First-principles data

Calculations on Yb6IrO12 in R-3, no. 148 with r2SCAN yield a hole mass (in the ab plane) of 6.7 m_e and a hole mass (along c) of 2.1 m_e.
Calculations on Cl replacing O (Cl_O) in Sr2P6O17 in P2_1, no. 4 (Wyckoff position 2a at (0.46, 0.52, 0.56), chemical potentials most favourable to the defect) with r2SCAN with HSE06 band edges yield a formation energy with Fermi level at valence band top (charge +1) of -2.12 eV, a formation energy with Fermi level at valence band top (charge 0) of 2.58 eV and a formation energy with Fermi level at valence band top (charge -1) of 6.40 eV.
With r2SCAN, we obtain for Zr8CuAl2 in P4/mmm a resistivity times mean free path along worst axis of 31.4 ×10⁻¹⁶ Ω m².
With r2SCAN, we obtain for CsC2N7O6 in P-1, no. 2 an energy above hull of 728 meV/atom, a cohesive energy of 4.24 eV/atom and a density of 2.46 g/cm³.
With PBEsol, we obtain for Ta replacing vanadium (Ta_V) in VFe4AlSi2 in R-3m, no. 166 (1 out of 4) a calculated widest gap near the Fermi level of 0.242 eV and a calculated gap between filled and empty levels of 0.242 eV.
Calculations on Ca2VMoN4 in P6_3/mmc, no. 194 with r2SCAN yield a volume of 11.1 Å³/atom.
With r2SCAN, we obtain for BaCuP in P-6m2, no. 187 a vibrational free energy (50 K) of 27 meV/atom, a vibrational free energy (100 K) of 22 meV/atom, a vibrational free energy (200 K) of 0.0 meV/atom, a vibrational free energy (298 K) of -33 meV/atom, a vibrational free energy (600 K) of -178 meV/atom and a vibrational free energy (1000 K) of -430 meV/atom.
Calculations on AgNbBr6 in R-3, no. 148 with r2SCAN+rVV10 shifted to the HSE06 gap yield a calculated onset above band gap of 0.06 eV, an onset of direct absorption at 10 per μm of 1.97 eV, a direct absorption at 589 nm of 18 per μm and an efficiency of an ideal solar cell 0.5 μm thick by direct absorption of 24.2 %.
Calculations on Mn5Ga in Cmmm with r2SCAN yield a mean energy of a set of vacancies of 1.40 eV.
Calculations on LiSrLaTeO6 in F-43m with r2SCAN yield a quadrupole coupling size (O) of 4.88 MHz and a highest NQR line (O) of 1.41 MHz.
Calculations on Pt2AuGe4 in C2/m with r2SCAN yield an interband ε2 (0.5 eV) of 54, an interband ε2 (0.75 eV) of 54, an interband ε2 (1 eV) of 43, an interband ε2 (1.25 eV) of 38, an interband ε2 (1.5 eV) of 32 and an interband ε2 (2 eV) of 21.
With r2SCAN+U, we obtain for Cs2KVF6 in R-3m, no. 166 a volume of 18.5 Å³/atom. Measurements on Cs2KVF6 (Fm-3m) find a volume of 18.51 Å³/atom (diffraction).
Calculations on Ba2CuF6 in I4/mmm with rVV10 yield a calculated band gap of 0.00 eV.
With r2SCAN+rVV10, we obtain for CsSH in I4/m, no. 87 a mean on site force constant (Cs) of 29 N/m, a mean on site force constant (H) of 130 N/m and a mean on site force constant (S) of 154 N/m.
Calculations on calcite LuBO3 in R-3c with r2SCAN yield a shear modulus of 70 GPa and a Young's modulus of 183 GPa.
Calculations on C replacing O (C_O) in Li5TaO5 in C2/m, no. 12 (2d position, fractional coordinates 0, 0.5, 0.5, optimal growth conditions for forming this defect) with r2SCAN with HSE06 band edges (remark: further charges may be stable) yield a formation energy with Fermi level at valence band top (charge -2) of 10.15 eV.
Calculations on C7H5Br2NO in P212121 with r2SCAN+rVV10 yield an electron density of states mass of 5.0 m_e, an effective density of conduction states at 300 K of 2.8e+20 per cm³, a distance to the next conduction band of 0.00 eV, a hole mass of 6.7 m_e, a hole density of states mass of 5.1 m_e and an effective density of valence states at 300 K of 2.9e+20 per cm³.
With r2SCAN, we obtain for Ba6Nb2O11 in P1, no. 1 an electron density of states mass of 2.9 m_e, an effective density of conduction states at 300 K of 1.2e+20 per cm³, a distance to the next conduction band of 0.01 eV, a hole mass of 11 m_e, a hole density of states mass of 14 m_e and an effective density of valence states at 300 K of 1.4e+21 per cm³.
Calculations on TiIrCuSn in F-43m with r2SCAN yield a calculated least direct gap of 1.02 eV and a calculated band gap with spin-orbit coupling of 0.46 eV.
Calculations on K5AuI4 in I4/mmm, no. 139 with LDA yield a calculated smallest direct gap of 3.015 eV.
Calculations on Cu2AuNbTe4 in P-42m with r2SCAN+rVV10 yield a calculated band gap of 0.89 eV.
With r2SCAN+rVV10, we obtain for tin(110) on hexagonal carbon(0001), coincidence cell 2 a work of separation of 0.297 J/m², a shortest distance across of 3.70 Å and a contact potential of 0.178 eV.
Calculations on Cs3Ag2I in P4/mmm, no. 123 with LDA (remark: doubtful: it relaxed to a cell whose proportions differ from the given one's by over 8%) yield an elastic constant C44 of 8.73 GPa, a Poisson's ratio (Hill average) of 0.267, a longitudinal speed of sound in a polycrystal of 2.265 km/s, a transverse speed of sound in a polycrystal of 1.276 km/s and an elastic Debye temperature of 125.5 K.
Calculations on Ti replacing Ga (Ti_Ga) in ordered Ga0.875Al0.125Sb in F-43m, no. 216 with the study of a defect in HSE06 (with r2SCAN+rVV10's lattice and size correction) yield a defect's acceptor level by HSE06, above the valence-band top of 0.62 eV and a defect's deepest level by HSE06, from the nearer band edge of 0.31 eV.